With r2SCAN meta-GGA, we obtain for Hf4AlC2P (P-6m2, no. 187) a theoretical band gap of 0.00 eV. With HSE06 hybrid DFT, we obtain for Sr2La4Mg2RuO12 (I4/mmm) a theoretical gap of one spin of 1.73 eV. Calculations on molybdenum monocarbide (MoC) (Immm, no. 71) with r2SCAN meta-GGA yield a magnetic moment of 0.00 μB per atom. Calculations on TeS (P212121, no. 19) with r²SCAN+rVV10 and r²SCAN yield an elastic constant (C11) of 25.8 GPa, an elastic constant (C12) of 2.2 GPa, an elastic constant (C13) of 7.7 GPa, an elastic constant (C22) of 11.0 GPa, an elastic constant (C23) of 11.0 GPa and an elastic constant (C33) of 20.2 GPa. Calculations on Rb3Al2GaBi3H3 (R3, no. 146) with GGA-PBEsol yield a lowest optical phonon at the zone centre (negative if imaginary) of 45.48 cm⁻¹. Calculations on the hexagonal silicon nitride (10-10)/trigonal GST(0001) interface with r²SCAN+rVV10 with HSE06 band edges yield a valence offset (film less substrate) of -1.85 eV and a conduction offset (film less substrate) of 3.60 eV. Calculations on Ag2PoS3 (Cc, no. 9) with r2SCAN meta-GGA yield a field gradient Vzz (Po) of -25.9 ×10²¹ V/m² and a field gradient's asymmetry (Po) of 0.29. Calculations on ScZrTe3 (R3m) with r2SCAN meta-GGA yield a spin polarisation of the current, negative for the minority spin of 0.00 %, a lowest plasma frequency of any direction of 0.67 eV, a highest plasma frequency of any direction of 3.10 eV, a resistivity times mean free path of 29.9 10⁻¹⁶ Ω m², a resistivity times mean free path, along the best axis of 20.7 10⁻¹⁶ Ω m² and a resistivity times mean free path, along the worst axis of 284.8 10⁻¹⁶ Ω m². With SCAN, we obtain for LaSc3As4Se4 (Pm) a theoretical band gap of 0.18 eV. With BEEF-vdW, we obtain for CaAuSb (P63mc) a volume of 26.3 Å³ per atom. Experimentally, CaAuSb (P63/mmc) has a volume of 23.85 Å³/atom (diffraction). Calculations on RbCd(CO3)F (P-6c2, no. 188) with r2SCAN meta-GGA yield a bulk modulus of 49 GPa. Calculations on Cs2SrYbSb2 (P-4m2) with r²SCAN+rVV10 yield an electrons per atom (filled shells, Cs 5p) of 5.9, a band centre from the valence band top (filled shells, Cs 5p) of -10.74 eV, an electrons per atom (filled shells, Yb 5d) of 1.4, an electrons per atom (filled shells, Yb 4f) of 13.9, a band centre from the valence band top (filled shells, Yb 4f) of -0.03 eV and an electrons per atom (filled shells, Sb 5s) of 1.6.